Simulation summary

crystal	symmetry	case	expt.	method	remark	result
rock-salt LiCl	Fm-3m	-	-	DFT-PBEsol	doubtful	hole effective mass (harmonic mean over directions) 1.107 m_0
FeSi-type ReSi	-	-	band gap = 0 eV (FeSi type, a metal, no gap)	WC	-	calculated E_g 0.00 eV
HfSe3	P21/m, #11	-	-	r²SCAN+D3	-	heat of formation -1.18 eV per atom
AlSb	F-43m	+3% biaxial strain in the (001) plane	unstrained AlSb (F-43m): longitudinal speed of sound = 4.91 km/s, transverse speed of sound = 2.84 km/s, Debye temperature = 292 K (referred to 0 K)	DFT-PBEsol	-	longitudinal sound velocity v_l (polycrystalline) 4.537 km s⁻¹; transverse wave speed c_T in a polycrystalline solid 2.624 km s⁻¹; θ_D from elastic constants 279.1 K
NaAlSi	P4/nmm	+1% biaxial strain in the (001) plane	unstrained NaAlSi (anti-PbFCl type, tetragonal, P4/nmm): resistivity = 900 μΩ cm (single crystal, in the basal plane, 300 K, four-terminal resistivity); unstrained NaAlSi (tetragonal anti-PbFCl type, P4/nmm): resistivity = 19700 μΩ cm (along c, 300 K, electrical transport)	DFT-PBEsol	doubtful	phonon resistivity ρ_ph perpendicular to c at T = 300 K 62.25 micro-ohm cm; ρ_ph(300 K) along c 1889 micro-ohm cm; electron-phonon coupling constant λ 0.361; electron mean free path at 300 K 6.811 nm
rock-salt CsCl	Fm-3m, #225	-	CsCl (Pm-3m): bulk modulus = 18.2 GPa (295 K, average of room-temperature measurements in Landolt-Börnstein)	revTPSS	-	incompressibility 12 GPa
MgH2SO4F2	P21/m, #11	-	-	r²SCAN+rVV10	-	heat of formation -1.99 eV per atom
Bi2Sm3	I4/mmm, #139	-	-	the Hubbard-I limit (on PBEsol, with multiplets scaled to measurement)	-	unoccupied 4f level position (E_F = 0) 0.60 eV; lanthanide valence in the Hubbard-I approximation 3
MgCdTe2	P-4m2, #115	-	-	DFT-PBE	-	hole effective mass (harmonic mean over directions) 0.284 m_0
In5RuTh	P4/mmm, #123	-	-	DFT-PBE	-	cell volume per atom 24.4 Å³ per atom
FeGaN2	I-42d	-	-	DFT-r2SCAN	-	ρ 5.63 g/cm^3; energy relative to competing phases 56 meV/atom; energy of cohesion 4.61 eV per atom
Ti4O5	I4/m	-	-	r²SCAN+rVV10, from the optical spectrum	-	plasma frequency of the Drude term 4.68 eV
Al2NiRh	P4/mmm, #123	-	-	DFT-PBE	-	cell volume per atom 12.9 Å³ per atom
Zr2NaTe3	R3m, #160	-	-	DFT-r2SCAN	the magnetic order is undecided	maximum local magnetic moment 0.09 μB; magnetisation μ_0M 0.02 T; magnitude of the spin polarisation P at the Fermi energy 57 %; lowest energy among non-FM spin configurations, referenced to FM 1 meV per magnetic atom
ZnHg4Te5(100) slab	Imm2, #44	4.5 Å thick film	-	DFT-PBE	-	surface EA 3.43 eV
Fe2Ag2CaS5	Cmc21, #36	-	-	DFT-r2SCAN	-	ρ 3.93 g/cm^3; energy relative to competing phases 98 meV/atom; energy of cohesion 3.94 eV per atom
OsMn3	I4mm, #107	-	-	DFT-r2SCAN	-	maximum local magnetic moment 3.77 μB; magnetisation μ_0M 0.00 T; magnitude of the spin polarisation P at the Fermi energy 0.0 %
LaPbTlSe6	I4cm, #108	-	-	DFT-r2SCAN	-	ρ 6.58 g/cm^3; energy of cohesion 3.54 eV per atom
TiHfPb2O6	P4mm, #99	(100) biaxial strain, ε_∥ = +1.5%, ε_⊥ = 0	-	DFT-PBE	-	static dielectric constant 101.4
CsLi4Cl5	Cmmm	-	-	DFT-r2SCAN	-	magnetic moment per atom 0.00 Bohr magnetons per atom
MgFeNi2Sb2	I-42d	-	-	DFT-r2SCAN	-	ρ 7.04 g/cm^3; energy relative to competing phases 22 meV/atom; energy of cohesion 3.75 eV per atom; Fermi-level density of states 0.19 per eV per atom
CuRbH2	C2/c, #15	temperature: 600, doping: 21	-	scattering in proportion to the density of states in r²SCAN with spin-orbit coupling	-	Seebeck coefficient at 600 K and an electron concentration of 10²¹ cm⁻³ with a scattering rate proportional to the density of states -13 μV/K; Seebeck coefficient at 600 K and a hole concentration of 10²¹ cm⁻³ with a scattering rate proportional to the density of states 120 μV/K
VCrSr2O6	Fm-3m, #225	-	-	r²SCAN+U	-	ρ 5.49 g/cm^3; energy relative to competing phases 50 meV/atom
Sn2LiAs2	P-3m1, #164	-	-	DFT-r2SCAN	-	cell volume per atom 24.9 Å³ per atom